CuCoSb₂O₇ [C2, No. 5], under 8 GPa by MACE-MPA-0 (machine-learned potential) => volume per atom 11.7 A^3/atom
LiGaSe₂ [Pna2₁, No. 33] by BLYP => volume per atom 25.4 A^3/atom [measured: volume 22.98 Å³/atom (diffraction)]
HgZn₂S₂Se [Imm2, No. 44] by SevenNet-l3i5 (machine-learned potential) => volume per atom 23.3 A^3/atom
Rb2NpO2Cl4 [C2/m] by r²SCAN+rVV10 => volume per atom 25.5 A^3/atom
UOI₃ [C2/m, No. 12] by r²SCAN+rVV10 => volume per atom 34.1 A^3/atom
Sc₃InO [Pm3̄m, No. 221] by r2SCAN => volume per atom 17.5 A^3/atom
Li3In2 [R-3m], -0.5% biaxial strain in the (0001) plane by PET-OMat-S (machine-learned potential) => volume per atom 18.9 A^3/atom [measured: unstrained Li3In2 (R-3m): volume 19.18 Å³/atom (diffraction)]
ZnSe [P6₂22, No. 180] by HSE06 => volume per atom 20.9 A^3/atom [measured: ZnSe (F-43m): volume 22.55 Å³/atom (diffraction)]